crystal	symmetry	theory	result	expt.
SrUSn2S6 (strontium uranium tin sulfide)	R3, no. 146	r2SCAN+rVV10 shifted to the HSE06 gap	n_o(589 nm) 2.78; n_c(589 nm) 2.17	-
gamma-Si3N4	Fd-3m, no. 227	r²SCAN	Raman shift Δν̃ of the most intense peak 527 cm^-1; percentage of the total Raman spectral area in the strongest line 46; scattering efficiency of the strongest Raman line 23 ×10⁻⁹ per cm per sr; differential Raman cross section per unit volume summed over all lines 50 ×10⁻⁹ per cm per sr; average electronic contribution to the dielectric constant 4.90	Si3N4 (P63/m): electronic permittivity = 4
Rb3Ca2PuO6 (rubidium calcium plutonium oxide)	C2/m, no. 12	r2SCAN+U	magnetic moment 0.2 Bohr magnetons per atom	-
As1 Ba1 Be2 P1	I4mm, no. 107	HSE06	atomic volume 19 Å^3/atom	-